Li₂PtSi (space group F4̄3m, No. 216) / r2SCAN meta-GGA / mass density: 7.78 g cm⁻³ / E_coh: 4.08 eV per atom / total density of states (TDOS) at EF: 0.32 per eV per atom
Ca₂NiSe (space group Cmcm, No. 63) / r2SCAN, from the Fermi surface / average unscreened plasma frequency: 2.10 eV
Mn₇VO₁₂ (space group F4̄3m, No. 216) / r2SCAN meta-GGA / mass density: 4.81 g cm⁻³ / signed distance to the hull of all other phases (positive above): 86 meV per atom / E_coh: 5.15 eV per atom / total density of states (TDOS) at EF: 0.25 per eV per atom
Sr₂ThMn₂As₄ (space group C2/m, No. 12) / r2SCAN, averaged at 300 K / avg. mh*: 0.52 mₑ
MnO (space group Amm2, No. 38) / r2SCAN+U / mass density: 4.54 g cm⁻³; vs measured: MnO (Fm-3m): density 5.3 g/cm³
Na₂Cu₂ZnTe₃ (space group P6₃mc, No. 186) / HSE06 hybrid DFT / computed lowest direct bandgap: 1.23 eV
Sr4H4I3Br (space group Pmm2) / DD-r2SCANH with spin-orbit coupling / computed energy gap: 5.14 eV
LiSrN₂ (space group Amm2, No. 38) / r2SCAN meta-GGA / mass density: 3.85 g cm⁻³ / signed distance to the hull of all other phases (positive above): 166 meV per atom / E_coh: 3.67 eV per atom / total density of states (TDOS) at EF: 0.32 per eV per atom
KBa₂NPo (space group Cmcm, No. 63) / r2SCAN meta-GGA / atomic volume: 34.5 Å^3/atom
SnS, doped with 10^18.8 cm⁻³ K, grown at 600 °C with anion share 0.7 / r2SCAN / log₁₀ of the free-hole density nh in cm⁻³: 20.09 / thermal ionisation energy of the acceptor: 0.00141 eV / log₁₀(solubility/cm⁻³): 19.90 / supersaturation (μ − μ_sat): -0.212 eV
NaFe₃O₅ (space group C2/m, No. 12) / r2SCAN meta-GGA / total magnetic moment per atom: 0.00 Bohr magnetons per atom
Li₅Ca₄MgAs₅ (space group R3m, No. 160) / r2SCAN+rVV10 / total magnetic moment per atom: 0.00 Bohr magnetons per atom
Rb₂NdScSe₄ (space group P3̄m1, No. 164) / r2SCAN+rVV10 / mass density: 4.72 g cm⁻³
WMo3 (space group P4/mmm) / PET-OMAD-S (machine-learned potential) (remark: without LO-TO splitting) / highest-frequency Γ mode without LO–TO splitting: 254 cm-1
Zr₂PH₂ (space group P3̄m1, No. 164) / linear response in PBEsol / dimensionless e-ph coupling constant: 0.36
La₅Pb₃N (space group I4/mcm, No. 140) / DFT (PBE) / atomic volume: 32.1 Å^3/atom
NiWO4 (space group P2/c) / r2SCAN meta-GGA / mass density: 8.00 g cm⁻³ / signed distance to the hull of all other phases (positive above): -60 meV per atom
NiOsSb₄ (space group P2₁/c, No. 14) / r2SCAN meta-GGA / mass density: 9.37 g cm⁻³ / signed distance to the hull of all other phases (positive above): 56 meV per atom / E_coh: 3.91 eV per atom / total density of states (TDOS) at EF: 0.10 per eV per atom
RbIn(SeO₃)₂ (space group P3̄m1, No. 164) / HSE06 hybrid DFT / formation energy per atom: -1.13 eV per atom
RbCrSe₂ (space group R3m, No. 160) / r2SCAN meta-GGA / formation energy per atom: -1.09 eV per atom
NaMgVO₄ (space group R3̄, No. 148) / r2SCAN+rVV10 / shear modulus G: 34 GPa / modulus of elasticity in tension: 89 GPa
Li2CaRu3P3 (space group P4/nmm) / r2SCAN meta-GGA / atomic volume: 16.5 Å^3/atom
Y4RhCd (space group F-43m) / r2SCAN meta-GGA / mass density: 5.99 g cm⁻³ / signed distance to the hull of all other phases (positive above): -20 meV per atom / E_coh: 4.34 eV per atom / total density of states (TDOS) at EF: 0.89 per eV per atom
zinc blende ZnS (space group F4̄3m, No. 216), under biaxial strain of -1% in the (001) plane / PET-OMAD-S (machine-learned potential) / Tr(κL)/3 at 300 K: 47.26 W m⁻¹ K⁻¹ / κ_lat ⊥ c at 300 K: 45.44 W m⁻¹ K⁻¹ / κL,c(300 K): 50.91 W m⁻¹ K⁻¹ / direction-averaged lattice contribution to the thermal conductivity at 300 K with every element isotopically pure: 55.41 W m⁻¹ K⁻¹; vs measured: ZnS (cubic, F-43m): thermal conductivity 27 W/(m K) (single crystal, undoped); unstrained ZnS (F-43m): thermal conductivity 27 W/(m K) (m-ZnS grade)
Li2PdGa (space group F-43m) / DFT (PBEsol) / mass density: 5.812 g cm⁻³ / mean distance to the closest neighbouring atom: 2.603 Å / cell parameter a: 6.011 Å / mean bond length between the Pd site and its 8 nearest neighbours: 2.603 Å
Bi₃O₂S₂I (space group I4mm, No. 107) / r2SCAN+rVV10 / atomic volume: 22.9 Å^3/atom
TaVSi (space group I4/mmm) / r2SCAN meta-GGA / mass density: 9.89 g cm⁻³ / E_coh: 6.38 eV per atom / total density of states (TDOS) at EF: 0.56 per eV per atom
antifluorite Rb₂S / DFT (PBEsol) / static k value: 6.3
AgAsS₂ (space group C2/c, No. 15) / r2SCAN, of the electrons alone, at long wavelengths / birefringence δ: 1.360 / RI: 3.640; vs measured: AgAsS2 (smithite, C2/c): refractive index 3.27 (at 589 nm, uncertainty 0.09, strongly birefringent); AgAsS2 (trechmannite, R-3): size of the birefringence 0.05 (at 589 nm)
α-Sc / DFT (PBEsol) / atomic volume: 23.6 Å^3/atom; vs measured: volume 25.00 Å³/atom (diffraction)
LiMg₂MnO₄ (space group C2/c, No. 15) / DFT (PBE) / atomic volume: 9.4 Å^3/atom
AlBN₂ (space group P3m1, No. 156), under biaxial strain of -2.4% in the (101̄0) plane / DFT (PBEsol) / GH: 131.8 GPa / E_Hill: 339.7 GPa / E(ε) − E(0): 16.82 meV per atom / mean in-plane stress (negative in compression): -13.66 GPa / Poisson's ratio (Voigt–Reuss–Hill average): 0.289